Simulation summary

Formula, Symmetry, System, observed, Method, Remark, Result
monoclinic CrCu2K2Te4, "C2/m, no. 12", -, -, r2SCAN+rVV10, -, plasma energy 2.22 eV; Fermi-surface rms average of v_F 4.36 ×10⁵ m/s; resistivity–mean free path product (ρλ) 44.6 ×10⁻¹⁶ Ω m²; lowest plasma frequency ω_p 0.21 eV; maximum plasma energy ħω_p 2.99 eV; electrical resistivity times electron mean free path (ρ·λ) for transport along the best axis 26.5 ×10⁻¹⁶ Ω m²
Y5Ga2Ge, I4/mcm, -, -, r2SCAN, -, avg. Bader charge (Y) 1.36 e; avg. Bader charge (Ga) -2.10 e; avg. Bader charge (Ge) -2.43 e
2H-tungsten(IV) sulfide, -, "S interstitial, in the growth that favours it most", -, r2SCAN+rVV10 with HSE06 band edges, further charges may be stable, "E_f(q = 0, E_F = E_VBM) 2.84 eV; E_f(q = -1, E_F = E_VBM) 4.73 eV; E_f(q = -2, E_F = E_VBM) 7.09 eV"
orthorhombic Ga4CaBaO8, "Imm2, no. 44", -, -, r2SCAN, -, square root of the 1D mean-square displacement of O at 0 K 6.0 pm; square root of the 1D mean-square displacement of O at room temperature 10.1 pm; square root of the 1D mean-square displacement of Ca at 0 K 4.9 pm; square root of the 1D mean-square displacement of Ca at room temperature 8.8 pm; square root of the 1D mean-square displacement of Ga at 0 K 3.8 pm; square root of the 1D mean-square displacement of Ga at room temperature 7.6 pm
hexagonal Zn3Pd2Y, "P6/mmm, no. 191", -, -, r2SCAN, -, computed E_g 0.00 eV
Ba6Ca2As2Te5, R-3m, -, -, r2SCAN+rVV10, -, mass density 4.74 g/cc; decomposition energy (negative if stable) 2 meV atom⁻¹; cohesive energy per atom 4.31 eV atom⁻¹
enargite-type copper(I) tetrathiophosphate, -, "Cd dopant on a Cu site, site 2a at 0 0.15 0", -, HSE06, further charges may be stable, (1+/1-) CTL above the VBM 1.97 eV; (1+/1-) CTL below the CBM 0.27 eV
Ba2SeCl2, P-3m1, -, -, r2SCAN+rVV10, -, energy separation between the two highest valence bands 0.00 eV
amorphous SiO2/largely crystalline HfO2 with a layer of V-W oxide containing 75% V and 25% W, -, -, -, r2SCAN, a learned potential made the glass, extra thickness 3.806 Å
monoclinic silver(I) selenite, "P21/c, no. 14", "Cl dopant on an O site, site 4e at 0.27 0.53 0.31", -, HSE06, -, (1+/0) CTL above the VBM 1.81 eV; (1+/0) CTL below the CBM 1.53 eV; (0/1-) CTL above the VBM 2.12 eV; (0/1-) CTL below the CBM 1.23 eV
tetragonal Pt4ZrHf2Sb4, "I-42m, no. 121", at 300 K, -, r2SCAN, -, κ_ph 8.2 W m-1 K-1; lattice thermal conductivity κ_l in the absence of isotopic disorder 8.3 W m-1 K-1; phonon thermal conductivity κ_ph in grains of size 100 nm 4.1 W m-1 K-1; lattice component of thermal diffusivity 4.8 mm²/s; constant-volume volumetric heat capacity ρc_v 1.73 MJ/(m³ K); C_v-weighted anharmonic phonon linewidth as % of frequency 0.48
L12 Pt3Cr, "Pm-3m, no. 221", "+2.25% biaxial strain in the (110) plane, other dimensions held", "unstrained Pt3Cr (Pm-3m): ordered moment = 2.88 μB (for Cr, polarized neutron diffraction)", MS2, -, DOS near E_F (about ±0.2 eV) 1.116 states/eV per atom; average Fermi velocity 2.891 10⁵ m/s; spin polarisation in the vicinity of the Fermi level 49.45 %; largest local magnetic moment (spin contribution) 2.861 Bohr magnetons; energy relative to the unstrained structure 26.55 meV atom⁻¹; mean in-plane stress σ_∥ (positive = tensile) 12.25 GPa
monoclinic AgBaBSe3, "C2/m, no. 12", -, -, r2SCAN+rVV10, -, electron effective mass m* 0.54 mₑ
Ag3UI2F6, C2/m, -, -, r2SCAN+U, -, EFG V_zz (I) 21.2 ×10²¹ V/m²; iodine electric field gradient (EFG) asymmetry parameter 1; magnitude of C_Q(I) 353 MHz; highest ν_NQR(I) 93.5 MHz
tetragonal Mn2La2O3Se2(103) slab, "I4/mmm, no. 139", "terminated by half a layer of MnO, with Se beneath, from the bulk band edges", -, HSE06, -, surface ionization potential 4.72 eV
trigonal HgSb2, "P-3m1, no. 164", -, -, r2SCAN+D4, -, atomic volume 37.3 Å^3/atom
monoclinic MnCdTe2, "Cm, no. 8", "+2% biaxial strain in the (001) plane, other dimensions held", -, r2SCAN, -, net magnetic moment μ 0.00 μB/atom
tetragonal Cu2RhNi, "P4mm, no. 99", -, -, r2SCAN, -, atomic volume 11.9 Å^3/atom
CdI2-type hafnium(IV) sulfide, -, "La dopant on a Hf site, in the growth that favours it most", -, r2SCAN+rVV10 with HSE06 band edges, further charges may be stable, defect formation energy with E_F halfway between the VBM and CBM 1.81 eV
monoclinic Pd4Sr4O11, "Pm, no. 6", -, -, r2SCAN, -, formation energy per atom -1.60 eV atom⁻¹
Ba3Sc2Cu2O5S2, I4/mmm, -0.5% biaxial strain in the (110) plane, unstrained Ba3Sc2Cu2O5S2 (I4/mmm): a = 4.146 Å (powder XRD), r2SCAN, -, lattice parameter a 4.142 Å; c-axis length 27.06 Å; mass density 5.532 g/cc; mean NN distance 2.309 Å; minimum first-shell distance around Ba 2.682 Å; maximum first-shell Ba–neighbour separation r_max 3.070 Å
rhombohedral chromic fluoride, "R-3c, no. 167", at 600 K, -, r2SCAN+U, -, median mean free path of heat-carrying phonons 14 nm; median group velocity of heat-carrying phonons 3.7 km/s; median τ_ph (heat carriers) 3.5 ps
orthorhombic chromium antimony trisulfide, "Pnma, no. 62", at 300 K, -, r2SCAN+rVV10, -, lattice contribution to the thermal conductivity parallel to a 2.1 W m-1 K-1; LTC along the b-axis 8.4 W m-1 K-1; lattice thermal conductivity along the c axis 1.7 W m-1 K-1
monoclinic GeTe2O6, "P21/c, no. 14", Te monovacancy, -, r2SCAN with HSE06 band edges, -, unpaired-spin count for q = +1 1; unpaired-spin count for q = 0 2; unpaired-spin count for q = -1 1; unpaired-spin count for q = -2 0.00; unpaired-spin count for q = -3 1; unpaired-spin count for q = -4 0.00